Computed values

When Ca₂ZrTaN₄ (P2/m) is calculated with r2SCAN meta-GGA, the mean atomic volume is 12.6 Å³ per atom. When SrBi₂O₆ (P-31m) is calculated with MS1, the mean atomic volume is 16.5 Å³ per atom. Experimentally, SrBi2O6 (P-31m) has a volume of 15.77 Å³/atom (diffraction). We ran r2SCAN meta-GGA on cubic antiperovskite Ca₃SnN and found that its mean atomic volume is 23.3 Å³ per atom. We ran r2SCAN meta-GGA on Ba₃CrN₃ (P6₃/m) and found that its mean atomic volume is 23.4 Å³ per atom. We ran SCAN+rVV10 on ZrNbC (P3m1) (1 + 1 superlattice) and found that its mean atomic volume is 15.3 Å³ per atom. When Sc₂MgPd₅ (Pbam) is calculated with r2SCAN meta-GGA, the mean atomic volume is 16.1 Å³ per atom. We ran r2SCAN meta-GGA on Mg₂Pd₈Ag (C2/m) and found that its mean atomic volume is 15.3 Å³ per atom. When MgZr₂Pt₉ (P4/mmm) (-1% biaxial strain parallel to (110)) is calculated with HSEsol, the mean atomic volume is 15.2 Å³ per atom.